[DFT (r2SCAN)] Ca5Ga4 (C2/m): hull distance = 33 meV/atom, cohesive energy = 2.89 eV atom⁻¹, electronic density of states at the Fermi level N(EF) = 0.58 per eV per atom, unrenormalised electronic heat capacity coefficient = 12.24 mJ/(mol K²), crystallographic density Dx = 3.24 g cm⁻³
[DFT (r2SCAN)] LaMn5Ge3 (Cmcm): hull distance = 39 meV/atom, cohesive energy = 3.92 eV atom⁻¹, electronic density of states at the Fermi level N(EF) = 0.56 per eV per atom, unrenormalised electronic heat capacity coefficient = 11.88 mJ/(mol K²), crystallographic density Dx = 6.48 g cm⁻³
[DFT (r2SCAN)] Ni8In2As (P4/mmm): hull distance = 33 meV/atom, cohesive energy = 4.20 eV atom⁻¹, electronic density of states at the Fermi level N(EF) = 0.63 per eV per atom, unrenormalised electronic heat capacity coefficient = 16.4 mJ/(mol K²), crystallographic density Dx = 9.18 g cm⁻³
[PBEsol+DMFT] Ca2Co3Au (R-3m), +1% isotropic strain within the (10-10) plane: Sommerfeld coefficient γ = 157.98 mJ/(mol K²)
[DFT (r2SCAN)] BiPtS (P213): hull distance = 57 meV/atom, cohesive energy = 4.00 eV atom⁻¹, electronic density of states at the Fermi level N(EF) = 0.47 per eV per atom, unrenormalised electronic heat capacity coefficient = 3.36 mJ/(mol K²), crystallographic density Dx = 11.3 g cm⁻³, spin-orbit-corrected formation energy per atom = -0.293 eV atom⁻¹
[PBEsol+DMFT] Ti5Ta4Co (P4/mmm): Sommerfeld coefficient γ = 42.58 mJ/(mol K²)
[r²SCAN+rVV10] SrLaBi (I4/mmm): hull distance = 12 meV/atom, cohesive energy = 3.85 eV atom⁻¹, electronic density of states at the Fermi level N(EF) = 0.67 per eV per atom, unrenormalised electronic heat capacity coefficient = 4.71 mJ/(mol K²), crystallographic density Dx = 6.68 g cm⁻³, spin-orbit-corrected formation energy per atom = -0.923 eV atom⁻¹
[DFT-PBEsol] HfGeSe (P4/nmm): softest optical mode frequency at q = 0 (negative if unstable) = 88.76 cm-1, linear CTE α_avg (300 K) = 9.432 ppm/K, linear thermal expansivity normal to the c-axis at 300 K = 9.287 ppm/K, c-axis coefficient of thermal expansion (CTE) at 300 K = 9.722 ppm/K, Grüneisen γ(300 K) = 1.633, Cp at 300 K = 71.88 J/(mol K)
[PBEsol+DMFT] V6WSi (Pm-3): Sommerfeld coefficient γ = 13.680 mJ/(mol K²)
[DFT (r2SCAN)] Mn2CoGe (Imm2): hull distance = 76 meV/atom, cohesive energy = 3.90 eV atom⁻¹, electronic density of states at the Fermi level N(EF) = 0.56 per eV per atom, unrenormalised electronic heat capacity coefficient = 5.28 mJ/(mol K²), crystallographic density Dx = 7.65 g cm⁻³
[DFT (r2SCAN)] Co2RhGa3 (P4/mmm): hull distance = 5 meV/atom, cohesive energy = 4.27 eV atom⁻¹, electronic density of states at the Fermi level N(EF) = 0.24 per eV per atom, unrenormalised electronic heat capacity coefficient = 3.36 mJ/(mol K²), crystallographic density Dx = 9.68 g cm⁻³
[PBEsol+DMFT] Y3NiIn2Al3 (P-62m): Sommerfeld coefficient γ = 7.047 mJ/(mol K²)
[DFT (r2SCAN)] MnP-type RhGe: superconducting gap Δ = 0.33 meV, relative variation of the superconducting energy gap Δ = 69 %, London penetration depth λL = 60 nm, coherence length = 180 nm, Sommerfeld constant γ including the electron-phonon factor (1 + λ) = 3.5 mJ/(K² mol of formula units), total DOS at the Fermi level (both spins) = 0.45 per eV per atom; vs measured: Sommerfeld coefficient 3.54 mJ/(mol K²) (below 6 K, from the heat capacity, on a polycrystal)
[r²SCAN+U] BaW2O6 (C2/m): heat capacity at constant volume (50 K) = 43.2 J/(mol K), heat capacity at constant volume (100 K) = 83.7 J/(mol K), heat capacity at constant volume (200 K) = 138.6 J/(mol K), heat capacity at constant volume (298 K) = 171.9 J/(mol K), heat capacity at constant volume (600 K) = 207.9 J/(mol K), heat capacity at constant volume (1000 K) = 217.8 J/(mol K)
[r²SCAN, quasi-harmonic to first order, at constant pressure, with the electrons' part, if any] Y2WN4 (Pnma): r2SCAN-calculated heat capacity Cp at 300 K = 132.3 J/(mol K)
[DFT (r2SCAN)] Ag3Ga3Al2 (C2/m): hull distance = 132 meV/atom, cohesive energy = 2.94 eV atom⁻¹, electronic density of states at the Fermi level N(EF) = 0.28 per eV per atom, unrenormalised electronic heat capacity coefficient = 5.28 mJ/(mol K²), crystallographic density Dx = 6.61 g cm⁻³
[DFT (r2SCAN)] Ba2Y3Si2O8F5 (Pba2): vibrational entropy at 50 K = 36 J/(mol K), vibrational entropy at 100 K = 122 J/(mol K), vibrational entropy at 200 K = 298 J/(mol K), vibrational entropy at 298 K = 440 J/(mol K), vibrational entropy at 600 K = 738 J/(mol K), vibrational entropy at 1000 K = 980 J/(mol K)
[DFT (r2SCAN)] LaMgNiGe2 (P4/nmm): hull distance = 0.0 meV/atom, cohesive energy = 4.33 eV atom⁻¹, electronic density of states at the Fermi level N(EF) = 0.34 per eV per atom, unrenormalised electronic heat capacity coefficient = 4.00 mJ/(mol K²), crystallographic density Dx = 6.22 g cm⁻³
[r²SCAN, harmonic, at constant volume] SmNiGa (P-62m), element: Ni: harmonic phonon specific heat Cph at 298 K using the r2SCAN functional = 72.3 J/(mol K)
[PBEsol+DMFT] TaAuCoCd (I-4m2): Sommerfeld coefficient γ = 62.28 mJ/(mol K²)
[PBEsol+DMFT] Mo2Ru7Co3 (Pm): Sommerfeld coefficient γ = 30.65 mJ/(mol K²)
[DFT (r2SCAN)] CaAg2 (Imma): vibrational entropy at 50 K = 22.8 J/(mol K), vibrational entropy at 100 K = 56.7 J/(mol K), vibrational entropy at 200 K = 102.6 J/(mol K), vibrational entropy at 298 K = 131.4 J/(mol K), vibrational entropy at 600 K = 183.0 J/(mol K), vibrational entropy at 1000 K = 220.8 J/(mol K)
[PBEsol+DMFT] Fe4HfSi3 (P4/mmm), -3% isotropic strain within the (001) plane: Sommerfeld coefficient γ = 9.624 mJ/(mol K²)
[PBEsol+DMFT] Hf3MoC3N (Amm2): Sommerfeld coefficient γ = 8.176 mJ/(mol K²)